DFT results

Within hybrid DFT (HSE06), MgSrPdAg (R3m) (remark: doubtful: it includes the strain energy of another functional's geometry) is found to have a formation energy per atom of -0.49 eV/atom.
K₂CdGeS₄ (I-4) was studied in rev-vdW-DF2, where its formation energy per atom equals -0.94 eV/atom.
CdPb₄Se₅ (I4/mmm) was studied in WC (remark: doubtful: it includes the strain energy of another functional's geometry), where its formation energy per atom equals -0.52 eV/atom.
Within BLYP, CsCl-type YAu is found to have a formation energy per atom of -0.99 eV/atom.
Within PET-MAD-S 1.6+D3(BJ) (machine-learned potential), Al₆AsP₃Sb₂ (P1) is found to have a formation energy per atom of -0.48 eV/atom.
Cd(NO₃)(OH) (P2₁/c) was studied in DFT (r2SCAN), where its formation energy per atom equals -0.81 eV/atom.
MoGaO₂ (R-3m) was studied in DFT (r2SCAN), where its formation energy per atom equals -1.46 eV/atom.
Mn2TiS4 (Cm) was studied in DFT (r2SCAN), where its formation energy per atom equals -1.24 eV/atom.
Within DFT (r2SCAN), La₆CuAgAl₆Si₄ (P-62m) is found to have a formation energy per atom of -0.58 eV/atom.
Na₄Ce₃InS₈ (R-3m) was studied in DFT (r2SCAN), where its formation energy per atom equals -1.81 eV/atom.
Within DFT (r2SCAN), Ag₂SnSe₂S (Cmc2₁) is found to have a formation energy per atom of -0.29 eV/atom.
LaSbO₄ (C2/c) was studied in DFT (r2SCAN), where its formation energy per atom equals -2.54 eV/atom.
When Ga2O3 (C2/m) is measured, the formation enthalpy is -1090 kJ/mol. beta-Ga2O3 (C2/m) was studied in PET-OMat (a learned potential that was trained on PBE), at its own relaxed structure and not DFT's, where its formation energy per atom equals -1.83 eV/atom.
Within DFT (r2SCAN), Y₃SnS₆ (Cmc2₁) is found to have a formation energy per atom of -1.86 eV/atom.
W₂MoTe₂S₄ (P-6m2) was studied in r2SCAN+rVV10, where its formation energy per atom equals -0.63 eV/atom.
Rb₃Sb₂Br₉ (P-3m1) was studied in optB86b-vdW, where its formation energy per atom equals -1.17 eV/atom.
Within DFT (r2SCAN), ZrIrPdZn (I-4m2) is found to have a formation energy per atom of -0.73 eV/atom.
Within PET-MAD-S 1.6+D3(BJ) (machine-learned potential), HfTeSe₄ (C2/m) is found to have a formation energy per atom of -0.76 eV/atom.
Within DFT (r2SCAN), Hf4NiC2 (Cmcm) is found to have a formation energy per atom of -0.77 eV/atom.
CaLa2ZrO6 (R-3) was studied in DFT (PBEsol), where its formation energy per atom equals -3.44 eV/atom.
When WO3 (P21/c) is measured, the formation enthalpy is -842.9 kJ/mol. monoclinic WO₃ (P2₁/c) was studied in SCAN, where its formation energy per atom equals -2.28 eV/atom.
K3Ir(CN)6 (Pbcn) was studied in DFT (r2SCAN), where its formation energy per atom equals -0.31 eV/atom.
Within r2SCAN+rVV10, Tl₂HgCl₂ (Cmcm) is found to have a formation energy per atom of -0.91 eV/atom.
Within DFT (r2SCAN), Y4Ir2In5 (P2/m) is found to have a formation energy per atom of -0.69 eV/atom.